In the lab, SrMnO3 (P63/mmc) shows a volume of 11.64 Å³/atom (diffraction). Calculations on low-temperature 4H-strontium manganese trioxide with r²SCAN+U yield a cell volume per atom of 12 Å^3/atom.
With BEEF-vdW, we obtain for Cs5CuBi2 (R-3m) a cell volume per atom of 51 Å^3/atom.
With r²SCAN+rVV10, we obtain for ordered Sn0.25Ge0.75O (I4mm) a cell volume per atom of 15 Å^3/atom.
Calculations on Y3Bi5O12 (I-43m) with DFT-r2SCAN yield a cell volume per atom of 17 Å^3/atom.
With DFT-r2SCAN, we obtain for NbAl3 (Pm-3m) a cell volume per atom of 16 Å^3/atom.
With r²SCAN+rVV10, we obtain for Ni11IrTa6Te12 (Cm) a cell volume per atom of 20 Å^3/atom.
Calculations on ordered Ba0.5Sr0.5NiZnSi2 (C222) with DFT-PBEsol yield a cell volume per atom of 18 Å^3/atom.
Calculations on BaAuGe (P6_3/mmc) with DFT-r2SCAN yield a cell volume per atom of 28 Å^3/atom.